Calculated properties

Ga$_2$AlCu$_4$BS$_8$ in C2
functional: HSE06
volume: 17.6 Å³ per atom

Al$_2$AgCuS$_3$Te in Cm
functional: r²SCAN
volume: 21.6 Å³ per atom

SnFe$_4$Co$_8$Si$_3$ in Pm-3m
functional: PBEsol
volume: 11.2 Å³ per atom

Al4NSb3 in Cm
functional: r²SCAN
volume: 25.1 Å³ per atom

SrS$_3$ in Aea2
functional: SevenNet-l3i5 (machine-learned potential)
remark: doubtful: it relaxed to a cell whose proportions differ from the given one's by over 8%
volume: 26.0 Å³ per atom

Ge in P4$_3$2$_1$2
functional: SCAN+rVV10
volume: 20.5 Å³ per atom
expt.: volume = 20.45 Å³/atom (diffraction)

Ni$_2$La$_5$Si in I4/mcm
functional: r²SCAN
volume: 26.4 Å³ per atom

Bi2TeS5 in Cmcm
functional: r²SCAN+D4
volume: 30.6 Å³ per atom

In$_2$Cu$_2$STe$_2$Se in P1
functional: r²SCAN
volume: 26.3 Å³ per atom

CuAgF$_3$ in P4/mmm
functional: r²SCAN+U
volume: 12.6 Å³ per atom

C$_6$H$_{18}$N$_8$O$_6$S$_2$ in P-1, ε$_{biax}$ = -3.6% in the (001) plane
functional: HSE06+D3
volume: 8.7 Å³ per atom
expt.: unstrained C6H18N8O6S2 (P-1): volume = 9.19 Å³/atom (100 K, diffraction)

Na2Cu2CrS4 in Cm
functional: r²SCAN
volume: 18.0 Å³ per atom